{"compound": "C16H14K2N6O5", "space_group": "C2, #5", "method": "hybrid DFT (HSE06)", "computed E_g^dir [eV]": 4.35, "bandgap calculated with spin–orbit coupling (SOC) [eV]": 4.10}
{"compound": "NpPb2S6Tl3", "space_group": "C2/m, #12", "method": "hybrid DFT (HSE06)", "computed E_g^dir [eV]": 1.39}
{"compound": "MgTe", "space_group": "Fm-3m", "method": "hybrid DFT (HSE06)", "computed E_g^dir [eV]": 3.10, "bandgap calculated with spin–orbit coupling (SOC) [eV]": 0.78, "computed minimum vertical band gap in the presence of SOC [eV]": 2.84, "experiment": "MgTe (F-43m): band gap 3.5 eV (quoted in the Experimental column of Table 1); MgTe (phase not stated): band gap 3.6 eV"}
{"compound": "C10H4Cl2N4S4", "space_group": "P21/c", "method": "hybrid DFT (HSE06)", "computed E_g^dir [eV]": 2.10, "bandgap calculated with spin–orbit coupling (SOC) [eV]": 2.02}
{"compound": "BrCl3HgRb2", "space_group": "Immm, #71", "method": "hybrid DFT (HSE06)", "computed E_g^dir [eV]": 3.60, "bandgap calculated with spin–orbit coupling (SOC) [eV]": 2.08, "computed minimum vertical band gap in the presence of SOC [eV]": 3.54}
{"compound": "Br3GdI3Na3", "space_group": "R3, #146", "method": "hybrid DFT (HSE06)", "computed E_g^dir [eV]": 4.39, "bandgap calculated with spin–orbit coupling (SOC) [eV]": 3.73}
{"compound": "C5Si3", "space_group": "I-42m, #121", "method": "hybrid DFT (HSE06)", "computed E_g^dir [eV]": 2.13}
{"compound": "Al2Ge2O7", "space_group": "C2/c", "method": "hybrid DFT (HSE06)", "computed E_g^dir [eV]": 5.63, "bandgap calculated with spin–orbit coupling (SOC) [eV]": 5.63}
{"compound": "PaPtRbSe3", "space_group": "Cmcm, #63", "method": "hybrid DFT (HSE06)", "computed E_g^dir [eV]": 1.27, "bandgap calculated with spin–orbit coupling (SOC) [eV]": 1.13, "computed minimum vertical band gap in the presence of SOC [eV]": 1.17}
{"compound": "AgNa2Se4U", "space_group": "P2/m, #10", "method": "hybrid DFT (HSE06)", "computed E_g^dir [eV]": 0.49}
{"compound": "K2CaNpSe4", "space_group": "P2/m", "method": "hybrid DFT (HSE06)", "computed E_g^dir [eV]": 2.19}
{"compound": "aragonite CaCO3", "space_group": "Pnma", "method": "hybrid DFT (HSE06)", "computed E_g^dir [eV]": 6.22}